Simulation summary

## YGaO3 (R32)
PET-MAD-S 1.6 (machine-learned potential) results
G_VRH: 71.00 GPa
VRH Young's modulus: 187.4 GPa
elastic stiffness coefficient c11: 300.4 GPa
elastic stiffness coefficient c12: 145.4 GPa
elastic stiffness coefficient c13: 116.2 GPa
elastic stiffness coefficient c33: 227.0 GPa

## HgBe6Te7 (I-4m2)
MACE-MPA-0 (machine-learned potential) results
G_VRH: 31.05 GPa
VRH Young's modulus: 79.49 GPa
elastic stiffness coefficient c11: 110.8 GPa
elastic stiffness coefficient c12: 23.95 GPa
elastic stiffness coefficient c13: 46.18 GPa
elastic stiffness coefficient c33: 87.67 GPa

## Sc4S7O (Cm)
SevenNet-0 (machine-learned potential) results
remark: doubtful: it relaxed to a cell whose proportions differ from the given one's by over 8%
G_VRH: 19.49 GPa
VRH Young's modulus: 53.58 GPa
maximum phonon frequency at Γ (simulation cell): 545.3 cm⁻¹
ScO2–ScS2 mixing energy (C2/m endmembers as reference): 70.17 meV atom⁻¹
Poisson's ratio (Voigt–Reuss–Hill average): 0.374
longitudinal sound velocity v_l (polycrystalline): 5.619 km/s

## NiAl2 (Fm-3m), keeping the PdAl2 lattice
PBEsol results
remark: doubtful: differences from other cells or methods may come from unequal k-meshes, smearings or other settings
G_VRH: 41.34 GPa
VRH Young's modulus: 102.2 GPa
elastic stiffness coefficient c11: 119.4 GPa
elastic stiffness coefficient c12: 37.22 GPa
elastic stiffness coefficient c44: 41.49 GPa

## Na2MgCl2Br2 (Cmmm)
PBEsol results
G_VRH: 11.13 GPa
VRH Young's modulus: 27.75 GPa
Poisson's ratio (Voigt–Reuss–Hill average): 0.247
longitudinal sound velocity v_l (polycrystalline): 3.446 km/s
aggregate shear-wave velocity V_S: 1.998 km/s

## In2SnSi3O11 (P1)
MACE-MPA-0+D3(BJ) (machine-learned potential) results
G_VRH: 36.58 GPa
VRH Young's modulus: 94.94 GPa
Poisson's ratio (Voigt–Reuss–Hill average): 0.298

## ordered Si0.5Ge0.125Sn0.375 (P2)
GFN1-xTB (tight binding) results
G_VRH: 22.39 GPa
VRH Young's modulus: 60.63 GPa
Poisson's ratio (Voigt–Reuss–Hill average): 0.354
Vickers hardness (empirical model): 3.381 GPa
longitudinal sound velocity v_l (polycrystalline): 4.674 km/s
aggregate shear-wave velocity V_S: 2.223 km/s

## Nb3Ir (Pm-3n)
PET-OMAD-S (machine-learned potential) results
G_VRH: 85.27 GPa
VRH Young's modulus: 224.8 GPa
elastic stiffness coefficient c11: 358.0 GPa
elastic stiffness coefficient c12: 129.7 GPa
elastic stiffness coefficient c44: 70.05 GPa
Poisson's ratio (Voigt–Reuss–Hill average): 0.318

## Sc6GeTe3Se2 (C2/m), on the lattice of Y6GeTe3Se2
MACE-MPA-0 (machine-learned potential) results
G_VRH: 24.47 GPa
VRH Young's modulus: 58.93 GPa
Poisson's ratio (Voigt–Reuss–Hill average): 0.204
longitudinal sound velocity v_l (polycrystalline): 3.817 km/s
aggregate shear-wave velocity V_S: 2.327 km/s
θ_D^el: 254.9 K

## K2PdS3 (C2/m)
PBEsol results
G_VRH: 15.56 GPa
VRH Young's modulus: 41.46 GPa
maximum phonon frequency at Γ (simulation cell): 302.9 cm⁻¹
Poisson's ratio (Voigt–Reuss–Hill average): 0.332
longitudinal sound velocity v_l (polycrystalline): 4.270 km/s
aggregate shear-wave velocity V_S: 2.140 km/s

## Sr2CaMgPb2 (P21/c), (2+2) SL
SevenNet-0 (machine-learned potential) results
G_VRH: 10.55 GPa
VRH Young's modulus: 28.20 GPa
Poisson's ratio (Voigt–Reuss–Hill average): 0.336
longitudinal sound velocity v_l (polycrystalline): 2.837 km/s
aggregate shear-wave velocity V_S: 1.410 km/s
θ_D^el: 145.3 K

## Mg2Hf3GeO10 (Cm)
PBEsol results
G_VRH: 65.14 GPa
VRH Young's modulus: 171.4 GPa
maximum phonon frequency at Γ (simulation cell): 749.8 cm⁻¹
MgGe2O5–MgHf2O5 mixing energy (Cmcm endmembers as reference): 25.84 meV atom⁻¹
Poisson's ratio (Voigt–Reuss–Hill average): 0.315
longitudinal sound velocity v_l (polycrystalline): 5.997 km/s

## Ba2HfO4 (I4/mmm), at 15 GPa
MACE-MPA-0+D3(BJ) (machine-learned potential) results
G_VRH: 66.50 GPa
VRH Young's modulus: 178.0 GPa
elastic stiffness coefficient c11: 335.1 GPa
elastic stiffness coefficient c12: 97.19 GPa
elastic stiffness coefficient c13: 114.1 GPa
elastic stiffness coefficient c33: 327.3 GPa

## Ag3TlGa2Se6 (I-4)
PET-OMAD-S (machine-learned potential) results
G_VRH: 15.99 GPa
VRH Young's modulus: 43.63 GPa
elastic stiffness coefficient c11: 67.88 GPa
elastic stiffness coefficient c12: 48.27 GPa
elastic stiffness coefficient c13: 46.86 GPa
elastic stiffness coefficient c33: 63.60 GPa

## CsNaTe (P-6m2)
PET-OMAD-S (machine-learned potential) results
G_VRH: 6.80 GPa
VRH Young's modulus: 17.50 GPa
elastic stiffness coefficient c11: 31.04 GPa
elastic stiffness coefficient c12: 15.98 GPa
elastic stiffness coefficient c13: 5.56 GPa
elastic stiffness coefficient c33: 17.19 GPa

## Ca2TlGaN2 (P4mm)
SevenNet-0 (machine-learned potential) results
G_VRH: 24.69 GPa
VRH Young's modulus: 64.28 GPa
elastic stiffness coefficient c11: 90.62 GPa
elastic stiffness coefficient c12: 34.41 GPa
elastic stiffness coefficient c13: 40.88 GPa
elastic stiffness coefficient c33: 73.63 GPa

## ordered Cd0.2Zn0.8S (Imm2)
PET-OMAD-S (machine-learned potential) results
G_VRH: 29.91 GPa
VRH Young's modulus: 78.80 GPa
Poisson's ratio (Voigt–Reuss–Hill average): 0.317
longitudinal sound velocity v_l (polycrystalline): 5.046 km/s
aggregate shear-wave velocity V_S: 2.610 km/s
θ_D^el: 319.4 K

## CrSn2TaO8 (Immm)
MACE-MPA-0 (machine-learned potential) results
G_VRH: 94.55 GPa
VRH Young's modulus: 244.1 GPa
Poisson's ratio (Voigt–Reuss–Hill average): 0.291
longitudinal sound velocity v_l (polycrystalline): 6.794 km/s
aggregate shear-wave velocity V_S: 3.689 km/s
θ_D^el: 536.5 K

## ZnWN2 (P63/mmc)
PBEsol results
G_VRH: 117.8 GPa
VRH Young's modulus: 311.1 GPa
elastic stiffness coefficient c11: 574.7 GPa
elastic stiffness coefficient c12: 208.6 GPa
elastic stiffness coefficient c13: 140.9 GPa

## CaIn2PbCl6 (R3)
PET-OMAD-S (machine-learned potential) results
G_VRH: 5.57 GPa
VRH Young's modulus: 15.32 GPa
elastic stiffness coefficient c11: 34.07 GPa
elastic stiffness coefficient c12: 25.20 GPa
elastic stiffness coefficient c13: 16.59 GPa
elastic stiffness coefficient c33: 18.67 GPa

## FeAu5 (C2/m)
PET-OMat-S (machine-learned potential) results
G_VRH: 18.97 GPa
VRH Young's modulus: 54.33 GPa
Poisson's ratio (Voigt–Reuss–Hill average): 0.432
longitudinal sound velocity v_l (polycrystalline): 3.066 km/s
aggregate shear-wave velocity V_S: 1.063 km/s
θ_D^el: 139.5 K

## ordered CuIn0.5Ga0.5S2 (I-4)
r²SCAN results
G_VRH: 32.17 GPa
VRH Young's modulus: 84.91 GPa
maximum phonon frequency at Γ (simulation cell): 340.2 cm⁻¹
CuInS2–CuGaS2 mixing energy (I-42d endmembers as reference): 3.612 meV atom⁻¹
Poisson's ratio (Voigt–Reuss–Hill average): 0.320
longitudinal sound velocity v_l (polycrystalline): 5.141 km/s

## GdY3Ti4O12 (Pm)
SevenNet-0 (machine-learned potential) results
remark: not the ground state
G_VRH: 57.64 GPa
VRH Young's modulus: 154.9 GPa
Poisson's ratio (Voigt–Reuss–Hill average): 0.344
longitudinal sound velocity v_l (polycrystalline): 6.536 km/s
aggregate shear-wave velocity V_S: 3.187 km/s
θ_D^el: 468.0 K

## NiO (P42/mmc)
PET-OMAD-S (machine-learned potential) results
G_VRH: 55.83 GPa
VRH Young's modulus: 153.4 GPa
elastic stiffness coefficient c11: 285.0 GPa
elastic stiffness coefficient c12: 101.3 GPa
elastic stiffness coefficient c13: 179.5 GPa
elastic stiffness coefficient c33: 433.8 GPa
measured: NiO (Fm-3m): shear modulus = 90.77 GPa (single crystal, 298 K), Young's modulus = 231.9 GPa (single crystal, 298 K)